First-principles data

formula	symmetry	system	functional	remark	result	measured
I1 K1	P63/mmc, no. 194	P = 1 GPa	PBE+D3(BJ)	-	lowest zone-centre optic mode frequency (negative when imaginary) 58.77 cm^-1	-
body-centered cubic Nb	-	P = 5 GPa	PBE	-	electronic density of states near the Fermi level (within about 0.2 eV) 1.431 states/eV per atom; mean Fermi velocity ⟨vF⟩ 5.895 10⁵ m/s; isotropically averaged Drude plasma energy 9.654 eV; directionally averaged resistivity–mean free path product 3.753 10⁻¹⁶ Ω m²	Nb (Im-3m) at ambient pressure: plasma energy 7.91 eV (from infrared Drude fit, optical), product of resistivity and mean free path 3.7 10⁻¹⁶ Ω m² (the empirical constant of Goodman and Kuhn)
Al2 Fe1 O4	I41/amd, no. 141	-	PBEsol+DMFT at 600 K, paramagnetic	-	largest unscreened (instantaneous) local moment along one axis within DMFT 3.87 Bohr magnetons; largest screened local moment along one axis from paramagnetic DMFT 3.9 Bohr magnetons; computed energy gap of the paramagnetic state from dynamical mean-field theory 4.3 eV	-
Mo1 N2 Nb1	Imm2, no. 44	-	PET-MAD-S 1.6 (machine-learned potential)	-	enthalpy of formation -0.90 eV/atom	-
Si1 Te2	-	two-dimensional crystal	PBEsol	-	electronic density of states near the Fermi level (within about 0.2 eV) 0.441 states/eV per atom	-
Cd1 S2 Se1 Zn2	I-4m2, no. 119	-	PBEsol	-	lowest zone-centre optic mode frequency (negative when imaginary) 57.61 cm^-1; κl,avg (300 K) 12.28 W/(m·K); phonon thermal conductivity κph in the plane normal to c at 300 K 13.31 W/(m·K); direction-averaged lattice contribution to the thermal conductivity at 300 K with every element isotopically pure 12.81 W/(m·K)	-
Hg2 Mg1 S1 Te2	Imm2, no. 44	+2% uniaxial strain parallel to [100]	MACE-MPA-0 (machine-learned potential)	-	strain energy per atom 1.833 meV/atom; applied uniaxial stress (σ > 0 for tension) 0.905 GPa	-
C4 Ir1 Sc3	Immm, no. 71	-	r2SCAN	-	magnetic moment 0.00 μ_B/atom	-
FeVO3	R3c	-	PET-OMat-S (machine-learned potential)	-	largest normal-mode wavenumber at the simulation cell's Brillouin-zone center 711.9 cm^-1	-
PdAg3Sn4	P2/m	-	PET-OMAD-S (machine-learned potential)	-	lowest zone-centre optic mode frequency (negative when imaginary) 29.24 cm^-1	-
CaLaBe4C4	P4/mmm	-	r2SCAN	-	enthalpy of formation -0.02 eV/atom	-
Li1 Mo1 O2	Fd-3m, no. 227	-	r2SCAN+U+rVV10	-	calculated density 5.56 g/cc; signed distance to the hull of all other phases (positive above) 7 meV/atom	-
Br1 I1 Sr1	Pnma, no. 62	-	r2SCAN	-	bulk modulus B0 30 GPa	-
Si2CSn	Fmm2	-1% uniaxial strain along [001]	PET-OMat-S (machine-learned potential)	-	strain energy per atom 0.933 meV/atom; applied uniaxial stress (σ > 0 for tension) -1.534 GPa	-
Al2 Ga1 N3	P3m1, no. 156	-3% (0001) biaxial strain	GW (G0W0@PBE)	-	computed bandgap energy 4.00 eV	Al2 Ga1 N3 (alloy, P63mc): band gap 4.87 eV (film, optical transmittance and reflectance)
Al3 Fe1 O6	Pc, no. 7	-	r2SCAN+U	-	shear modulus G 138.4 GPa; elastic modulus 349 GPa	-
r-BS	R-3m, no. 166	-	r2SCAN	-	magnetic moment 0.00 μ_B/atom	-
Br2 Cl1 I1 Pb2	Pmn21, no. 31	-	r2SCAN+rVV10	-	electron band mass 0.49 m₀	-
Al1 B3 N4	P-43m, no. 215	-	PBEsol	-	bulk modulus B0 314 GPa	-
WSTe	R3m	sheet, 1 layer	PBE+D3(BJ)	-	cleavage energy Ecl 0.67 J/m2	-
Mg1 O6 Sb2	P-31m, no. 162	-	HSE06	-	computed bandgap energy 4.27 eV	Mg1 O6 Sb2 (P42/mnm): optical gap 4.3 eV (powder, optical)
nitratine (NaNO3)	R-3c, no. 167	P = 2.5 GPa	PBEsol	-	lowest zone-centre optic mode frequency (negative when imaginary) 46.95 cm^-1	-
rhombohedral CsGeCl3	R3m	-	r2SCAN+rVV10	-	magnetic moment 0.00 μ_B/atom	-
solid solution of 50 mol% ZnTe in CdTe, P-doped at a level of 10^20 cm⁻³, grown under hydrogen (10^−1 bar, 650 °C, anion share 0) and thermally annealed at 400 °C	-	-	VASP (PBEsol)	in holes, at the solubility limit	log10 of the maximum achievable doping in cm⁻³ 19.61	-
perovskite KZnF3	-	P = 3 GPa	GLLB-SC	-	computed lowest direct bandgap 8.955 eV	-
F5 Li1 Ni2	P-1, no. 2	-	PBE	-	computed minimum vertical gap between the valence and conduction bands 1.43 eV	-
Na2FeAlO4	Pc	-	PBE	-	atomic volume 13.4 Å³ per atom	-
Cu2 Na1 S4 Sb1	I-42m, no. 121	-	HSE06	-	computed bandgap energy 1.39 eV	-
α-MgH2	P42/mnm	+6.75% shear strain between [001] and [100]	PBEsol	-	computed lowest direct bandgap 4.192 eV	-
Mg1 S4 Y2	Cmc21, no. 36	-	HSE06	-	enthalpy of formation -2.10 eV/atom	-
Ba2 Sn1	Pnma, no. 62	-	r2SCAN+rVV10	-	magnetic moment 0.00 μ_B/atom	-
Ge1 O3 Sr1	Pm-3m, no. 221	-	r2SCAN	-	static relative permittivity 20.4	static permittivity 100 (perovskite, approximate, powdered compact, capacitance at 100 kHz, decompressed high-pressure phase, far-IR reflectivity and capacitance)